Formula & Symmetry & System & Method & Remark & Result & experimental value \\
\hline
BaCu2P2O8 & P-1 & - & DFT (r2SCAN) & - & E_form -2.17 eV per atom & - \\
L10 PtNi & P4/mmm & - & mBEEF & - & electronic density of states near the Fermi level (within about 0.4 eV) 0.942 states/eV per atom; spin polarization near the Fermi level -50.13 %; largest local magnetic moment (spin contribution) 0.966 μ_B & Ni0.5Pt0.5 (alloy, Fm-3m): ordered moment 0.28 μB (for Ni, magnetic diffuse neutron scattering) \\
Y3Au2Ga & P4/mmm & - & DFT (r2SCAN) & - & E_form -0.85 eV per atom & - \\
Bi2SeS2 & R-3m & at 300 K & r2SCAN+rVV10 & - & phonon frequency below which 50% of the heat is carried 31 cm^-1; phonon frequency below which 90% of the heat is carried 100 cm^-1 & - \\
Ca2PI & R-3m & - & r2SCAN+rVV10 & - & constant-volume specific heat (Cv, 298 K) 0.394 J/g·K & - \\
CsNa5As2 & P3m1 & - & DFT (r2SCAN) & - & volume 30.4 Å^3/atom & - \\
melt-quenched amorphous Si0.79La0.21O1.426N0.313 & - & - & DFT (r2SCAN) & a learned potential made the glass & ΔE_f -2.699 eV per atom & - \\
PdIr3La2As4 & P-4m2 & - & DFT (r2SCAN) & - & DOS(E_F) (with SOC) 0.52 per eV per atom & - \\